First-principles data

Task: estimate the AM05 result for Ba2LaRuO6 (#2) (at 16 GPa) (remark: not the ground state).
Answer: largest single-site spin moment (m_max) 1.846 μ_B
Experimentally, Ba2LaRuO6 (P-1) at ambient pressure has an ordered moment of 1.96 μB (powder, for Ru, neutron diffraction).

Task: estimate the PBEsol result for Ba3NiO4 (#167) (+2% uniaxial strain along [0001]).
Answer: largest single-site spin moment (m_max) 1.243 μ_B, strain energy 1.626 meV/atom and applied uniaxial stress (σ > 0 for tension) 1.596 GPa

Q: What does PBEsol give for Cu2SnSiO6 (#25) (on the lattice of Cu2SnGeO6)?
A: The largest single-site spin moment (m_max) is 0.679 μ_B.

Task: estimate the HSE06 result for GdTlSe2 (#166).
Answer: largest single-site spin moment (m_max) 6.872 μ_B

Q: What does r2SCAN give for a sheet of CrOCl?
A: The largest single-site spin moment (m_max) is 2.914 μ_B.

Task: estimate the HISS result for the (110) surface of NiMoO4 (Cmcm) (9.4 Å film).
Answer: largest single-site spin moment (m_max) 1.770 μ_B

Task: estimate the r2SCAN result for a neutral rhenium-site vacancy in double perovskite LiLa2ReO6 (40-atom cell) (remark: doubtful).
Answer: largest single-site spin moment (m_max) 0.201 μ_B

Task: estimate the HSE06 result for Ag2UF6 (P-62m).
Answer: largest single-site spin moment (m_max) 1.690 μ_B

Task: estimate the r2SCAN result for the (100) face of Cs2IrClBr5 (#107) (11.0 Å film).
Answer: largest single-site spin moment (m_max) 0.640 μ_B, DOS within ~0.2 eV of EF 0.724 states/eV per atom and spin polarisation of the electronic states near the Fermi level -93.60 %

Q: What does PBEsol+SOC give for BaFe2Se4 (I4/m) (remark: not the ground state)?
A: The largest single-site spin moment (m_max) is 2.278 μ_B and the maximum absolute m_orb over all atomic sites is 0.109 μ_B.
When BaFe2Se4 (I4/m) is measured, the ordered moment is 2.09 μB (for Fe, at 2 K, by neutron diffraction, on a powder).

Q: What does rSCAN give for Mn3WO6 (#148) (-1% uniaxial strain along [11-20]) (remark: not the ground state)?
A: The largest single-site spin moment (m_max) is 4.482 μ_B.
When unstrained Mn3WO6 (Ni3TeO6-type, R3) is measured, the ordered moment is 4.2 μB (for Mn, 5 K, neutron powder diffraction).

Task: estimate the rVV10+U result for C6H23N3NiO7Se (#2).
Answer: largest single-site spin moment (m_max) 1.752 μ_B

Task: estimate the PBEsol+U result for α-MnMoO4 (C2/m) (remark: not the ground state).
Answer: largest single-site spin moment (m_max) 4.624 μ_B

Task: estimate the LDA result for Cd3MnS3Se (#38) (+2% biaxial strain in the (001) plane).
Answer: largest single-site spin moment (m_max) 4.118 μ_B, spin-orbit-induced magnetic anisotropy energy (positive for an easy axis) -0.003 meV/atom, uniaxial magnetocrystalline anisotropy constant Ku (positive for easy axis) -0.020 MJ/m³ and orbital magnetic moment μL of the most magnetic species 0.006 μ_B

Q: What does PBEsol give for KCrF6 (R-3) (spins parallel)?
A: The largest single-site spin moment (m_max) is 0.820 μ_B.

Q: What does r2SCAN give for the (010) surface of MnBiS2Cl (Pnma) (3.8 Å film) (remark: not the ground state)?
A: The largest single-site spin moment (m_max) is 4.403 μ_B.